DFT results

Y4MgSe7 (Cm, No. 8) by r2SCAN+rVV10 -> second-order elastic constant C44 26.0 GPa, second-order elastic constant C55 26.0 GPa, second-order elastic constant C66 44.0 GPa, second-order elastic constant C15 -2.9 GPa, second-order elastic constant C25 2.2 GPa, second-order elastic constant C35 -4.0 GPa
CaTiVCoCu (Cmcm) by DFT (r2SCAN) -> largest site-resolved magnetic moment 1.32 μ_B, μ_0M_s 0.00 T, abs(P(EF)) 0.00 %, FM stabilisation energy against the most favourable competing order -12 meV per magnetic atom
K2Li2SrF7 (C2/m, No. 12) by DFT (r2SCAN) -> magnitude of the VBM offset between spin channels 0.10 eV
Pd2B (Pnnm, No. 58), +2.25% biaxial strain in the (001) plane by DFT (r2SCAN) -> a 4.826 Å, unit-cell parameter b 5.248 Å, c lattice constant 3.082 Å, theoretical density 9.517 g/cc, average nearest-neighbor distance 2.107 Å, shortest Pd–X distance (X in the first shell) 2.107 Å [expt.: Pd2B (Pnnm): a = 4.692, b = 5.127, c = 3.11 Å (diffraction, on the paper's own axes); unstrained Pd2B (orthorhombic, Pnnm): density 9.93 g/cm³ (theoretical density from lattice)]
Mg3BeSe4 (P-43m) by DFT (LDA) -> formation energy from the elements -1.09 eV per atom
CuCr4TiSe8 (F-43m, No. 216) by DFT (r2SCAN) -> avg. Bader charge (Cu) 0.48 e, avg. Bader charge (Cr) 1.25 e, avg. Bader charge (Ti) 1.58 e, avg. Bader charge (Se) -0.88 e
melt-quenched amorphous O60Al40, Y_Al by hybrid DFT (HSE06) (remark: this method missed its lab check; a learned potential made the glass; only 3 of 6 sites gave a value) -> std. dev. over sites, vertical level vs. VBM, -1 → 0 0.78 eV
NdPtAl3 (I4mm, No. 107), species: Mg, start: crystal by DFT-PBEsol -> first-stage gravimetric Mg uptake capacity 11.6 %
L21 LuAu2In by hybrid DFT (HSE06) -> calculated E_gap 0.00 eV
BaLaCuSe3 (Cmcm, No. 63) by HSE06 + SOC -> Seebeck tensor component Saa at 900 K without doping -585 μV K⁻¹, Sb (undoped, 900 K) -340 μV K⁻¹, Sc (undoped, 900 K) -280 μV K⁻¹
Hf2ZrRh (P4/mmm, No. 123) by DFT-PBEsol (remark: without LO-TO splitting) -> highest Γ-point phonon frequency 189 1/cm
NiAs-type MoN (P63/mmc, No. 194), at 1.5 GPa by hybrid DFT (HSE06) -> cell volume per atom 9.7 Å3/atom [expt.: MoN (P63mc) at ambient pressure: volume 10.01 Å³/atom (diffraction)]